Computed values

At the a study of an altermagnet's splitting in HSE06 (with r2SCAN+U's k-mesh correction) level, FeMnCl4 (P21212) (remark: from a coarse k-mesh) shows a mean altermagnetic splitting in HSE06 of 0.065 eV. According to optB88-vdW, NaCl-type CsF has a computed band gap of 5.34 eV. Measurements on it find a band gap of 9.9 eV (rocksalt). At the DFT-r2SCAN level, VO2F (C2/m) shows a formation energy of -2.63 eV/atom. According to DFT-PBE, BaInIO6 (P312) has a volume of 16.7 Å³/atom. According to DFT-HSE06, AlGa2P3 (P3m1) has a computed smallest direct gap of 2.926 eV. At the r2SCAN+rVV10 level, K2TeI4 (P4/mmm) shows a static dielectric constant of 8.4. According to r2SCAN+rVV10, SrBaSbCl (Pnma) has a magnetic moment of 0.00 μB/atom. According to DFT-r2SCAN, CoFeP3S (P21) has a density of 5.08 g/cm³, an energy above competing phases of 40 meV/atom and a cohesive energy of 4.23 eV/atom. According to LDA (VWN), ScCo2Si2 (I4/mmm) has a density of states within about 0.4 eV of the Fermi level of 0.562 states/eV per atom. At the DFT-PBE level, VLi4O4F (Cc) shows a density of 2.49 g/cm³, an energy above competing phases of 2 meV/atom and a cohesive energy of 5.05 eV/atom. At the DFT-r2SCAN level, SnInGd6 (Fm-3m) shows a magnetic moment of 5.91 μB/atom. According to DFT-r2SCAN, AgYS2 (I41md) has a volume of 22.0 Å³/atom. At the DFT-HSE06 level, In4P3As (Amm2) shows a computed band gap of 0.96 eV. At the PET-OMat-S (machine-learned potential) level, SnSb (I4mm) shows a volume of 30.9 Å³/atom. When SnSb (Fm-3m) is measured, the volume is 28.79 Å³/atom (diffraction). According to DFT-r2SCAN, CuFe3Ti4 (Im-3m) has a formation energy of -0.17 eV/atom. According to DFT-r2SCAN, Os3Sb2As4 (P21/c) has a bulk modulus of 162 GPa. At the DFT-r2SCAN level, GdMo2SiC (Cmcm) shows a bulk modulus of 176 GPa. According to r2SCAN+D3(BJ), a sheet of GaSe (two layers, parallel, Se over Ga) has a computed smallest direct gap of 2.111 eV. At the DFT-PBE level, In2Ti7B10 (P-6m2) shows a shear modulus of 156 GPa and a Young's modulus of 364 GPa. At the DFT-r2SCAN level, PtBaGe (P213) shows a magnetic moment of 0.00 μB/atom. According to DFT-PBEsol, Li8TeO3 (Pm-3m) has a highest zone-centre vibration of the computed cell of 715.5 cm⁻¹. According to DFT-r2SCAN, Eu3P2O8 (P-3) has a computed band gap of 0.65 eV. At the DFT-r2SCAN level, Li2PdH (R-3m) shows a magnetic moment of 0.00 μB/atom. At the r2SCAN, for the best-conducting or the mean polarisation level, Al3ThC (Cmcm) (remark: above a zero of ε1 at 5.53 eV that is too damped to count) shows an energy of the lowest plasmon for the best-conducting or the mean polarisation of 14.81 eV. At the r2SCAN's bands fitted to HSE06's (with spin-orbit coupling) level, AgBI4 (I-4) (temperature: 300, bands: hse06, carriers: holes, doping: 19) shows a band gap of the bands used, in HSE06 with spin-orbit coupling of 3.45 eV. At the r2SCAN+U level, LiHo4CoO8 (C2/m) (remark: 4f levels left out) shows a computed least direct gap of 3.11 eV. At the DFT-r2SCAN level, MgMoN2 (P63/mmc) shows a density of 6.38 g/cm³ and a cohesive energy of 5.30 eV/atom. At the DFT-r2SCAN level, Be2IrOs2Zr (Cmmm) shows a density of 13.58 g/cm³, an energy above competing phases of 264 meV/atom, a cohesive energy of 6.40 eV/atom and a states at Fermi level of 0.67 per eV per atom. At the PET-OMAD-S (machine-learned potential) level, LiNO3 (R-3c) (+2.4% biaxial strain in the (0001) plane) shows an energy relative to the unstrained cell of 3.973 meV/atom and a mean in-plane stress, positive in tension of 2.624 GPa. At the SCAN level, GaBAs2 (P-4m2) (uniaxial strain ∥ [110]: -2.4%) shows a volume of 17.6 Å³/atom. According to DFT-r2SCAN, CaLuNiGe3 (Cmmm) has a formation energy of -0.66 eV/atom. According to PET-MAD-S 1.6 (machine-learned potential), B3 BeTe (biaxially strained by +1.6% in the (001) plane) has an energy relative to the unstrained cell of 3.585 meV/atom and a mean in-plane stress, positive in tension of 1.507 GPa.